Reported measurements

| formula | volume of the conventional unit cell [Å³], lab-measured |
|---|---|
| KSnAs (P63mc, 6 atoms per cell) | 187.3 |